formula  space group  case  method  remark  result  experimental value
triclinic Pd₃(AsO₄)₂  P-1, No. 2  at a temperature of 300 K  r2SCAN  -  force from third-order IFCs as % of that from second-order IFCs at classical thermal displacements 17; percentage contribution of four-phonon processes to the scattering of heat-carrying phonons 15; tunnelling contribution as a percentage of thermal conductivity 2  -
TiSe  Pnma  -  PBEsol  -  mean atomic volume 16.8 Å³ per atom  volume = 17.56 Å³/atom (diffraction)
monoclinic Sc₆InBi₂S₃  C2/m, No. 12  -  vdW-DF3-opt2  -  formation enthalpy -1.32 eV per atom  -
Tl(0001) on La2O3(0001) (A-type sesquioxide structure)  -  -  r2SCAN+rVV10  this method failed a lab check: a work of adhesion's change between two substrates  work of separation 0.480 J m-2; work of adhesion Wad (at most 2γ_metal) 0.479 J m-2; equilibrium contact angle 88.7 °  -
orthorhombic Pt₅ZnAl₂  Cmmm, No. 65  -  HISS  -  theoretical band gap 0.00 eV  -
CsCaNpBr6  P-31c  -  r2SCAN+rVV10  -  ab-plane hole mass 38 m0  -
K2Li2CeSe4  C2/m  -  r2SCAN+rVV10  -  elastic tensor component C44 10.4 GPa; elastic tensor component C55 15.2 GPa; elastic tensor component C66 22.7 GPa; elastic tensor component C15 0.8 GPa; elastic tensor component C25 -1.1 GPa; elastic tensor component C35 1.7 GPa  -
cubic UCu₄Au  F-43m, No. 216  -  r2SCAN  -  CIE L* 77; CIE a* -3; CIE 1976 b* coordinate -2; C* value in CIELAB color space 4  -
orthorhombic Ag₂Te₂S₅  Ima2, No. 46  -  r2SCAN+rVV10  -  K/μ 3.17; vl 2.98 km s⁻¹; vt 1.40 km s⁻¹; mean acoustic wave velocity 1.58 km s⁻¹; θD 162 K; minimum lattice thermal conductivity κ_min 0.38 W/(m·K)  -
Pnma TiB(001) on F-43m ThNiSn(110)  -  -  r2SCAN+rVV10  this method failed a lab check: work of separation  work of separation 2.97 J m-2  -
Bi2WO4(TeO3)2  C2/c  -  r2SCAN+rVV10  -  E_vac − E_CBM (monolayer) 2.67 eV; geometric thickness of one layer (without vdW radii) 5.34 angstrom; interlayer spacing in the crystal 6.24 angstrom; shortest distance between atoms in adjacent layers 2.75 angstrom  -
Cr2Pd9Bi  P4/mmm  -  r2SCAN  -  first-neighbor distance r(Cr–Pd) 2.72 angstrom; Pd–Pd nearest-neighbor distance 2.74 angstrom; first-neighbor distance r(Pd–Bi) 2.81 angstrom  -
Dy on 4H-SiC(0001)  -  -  r2SCAN with HSE06 band edges  this method failed its lab check; 4f levels left out  Schottky barrier Φn 0.96 eV; Schottky barrier Φp 2.18 eV  -
CuAl₂(101)/AlN(10-10) interface  -  -  r2SCAN+rVV10 with HSE06 band edges  this method failed a lab check: a barrier's change between two metals on one substrate  Schottky barrier Φn 2.59 eV; Schottky barrier Φp 3.05 eV  -
tetragonal U₂Pt₂In  P4/mbm, No. 127  -  r2SCAN  -  partial DOS of U 6d states at EF per eV and U atom 0.59; partial DOS of U 5f states at EF per eV and U atom 1.43; partial DOS of Pt 5d states at EF per eV and Pt atom 0.16; partial DOS of In 5s states at EF per eV and In atom 0.021; partial DOS of In 5p states at EF per eV and In atom 0.36  -
(1 0 0)-oriented orthorhombic Y₃Sn₇ surface  Cmmm, No. 65  6.5 Å thick  r2SCAN+rVV10  doubtful: the cells may differ in a second way, such as a distortion that only some of them made, so their differences needn't come from the stated change  surface energy per unit area 1.05 J m-2  -
tetragonal ScMnAsO  P4/nmm, No. 129  +1% biaxial strain parallel to (001), zero out-of-plane strain  r2SCAN+rVV10  -  magnetic moment 0.89 μB per atom  -
CaCoTe2O8  Cmmm  -  r2SCAN+U  -  mean Co spin moment together with the spin it induces in its surroundings 3 μB  -
trigonal ZrMn₂O₆  P-31m, No. 162  at p = 7.5 GPa  r2SCAN0  not the ground state  highest spin moment of any atom 2.908 μB  -
monoclinic PdInBi₃  C2/m, No. 12  -  r2SCAN+rVV10  -  interband contribution to ε2 at 3 eV 15; interband contribution to ε2 at 5 eV 5.3  -
rhombohedral Mo₃Se₄  R-3, No. 148  -  r2SCAN  without LO-TO splitting  highest optical phonon frequency at Γ 299 cm^-1  -
Ba2CaSnSe4  P2/m  -  r2SCAN + SOC  -  Seebeck coefficient S (undoped, DOS scattering, 900 K) -775 μV/K  -
tetragonal CsLi₂TeCl  I4mm, No. 107  -  r2SCAN-L  -  theoretical band gap 3.00 eV  -
CsVSe2  C2/c  spins ferromagnetic  PBEsol  -  magnetic moment 0.10 μB per atom  -
rhombohedral ordered Sr₀.₅Ca₀.₅Te₀.₅Se₀.₅  R3m, No. 160  lithium-on-strontium substitution  r2SCAN+rVV10 with HSE06 band edges  further charges may be stable  zero-phonon energy for electron capture at a centre of charge 0 2.04 eV  -
cubic TaRuPtCu  F-43m, No. 216  -  r2SCAN  -  partial DOS of Ta 5d states at EF per eV and Ta atom 0.13; partial DOS of Ru 4d states at EF per eV and Ru atom 0.20; partial DOS of Pt 5d states at EF per eV and Pt atom 0.082; partial DOS of Cu 3d states at EF per eV and Cu atom 0.027  -
monoclinic MoCoNi₃  Cm, No. 8  -  PBEsol  -  mean interatomic distance between nickel and its 14 nearest neighbouring atoms 2.654 angstrom  -
orthorhombic MnSbSe₂Br  Pnma, No. 62  -  r2SCAN + SOC  -  magnetic anisotropy constant K 0.10 MJ/m³; anisotropy energy E_ani 0.082 meV per magnetic atom  -
cubic Ti₃AlC  Pm-3m, No. 221  -  r2SCAN  -  Wulff-shape surface energy Σγ_hkl A_hkl/ΣA_hkl 2.27 J m-2; relative area of the most exposed facet family in the Wulff construction 65 %; flatness of the crystal's equilibrium form 1; Wulff shape elongation 1; equilibrium morphology sphericity 0.92; formation energy at a particle size of 5 nm -0.397 eV per atom  -
monoclinic NaGaH₃BP₂O₁₀  C2/c, No. 15  -  r2SCAN  -  first-neighbor distance r(H–O) 0.97 angstrom; first-neighbor distance r(B–O) 1.46 angstrom; first-neighbor distance r(P–O) 1.52 angstrom; first-neighbor distance r(Ga–O) 1.93 angstrom; first-neighbor distance r(Na–O) 2.47 angstrom  -
orthorhombic CsPSSe₂  Immm, No. 71  [100] axis strained by +1.6%, remaining dimensions unchanged  HSE06  -  lowest zone-center optical phonon frequency (negative if imaginary) 28.97 cm^-1  -
MnCoNiSi  F-43m  -  r2SCAN + SOC  -  spin magnetization 1.49 T  -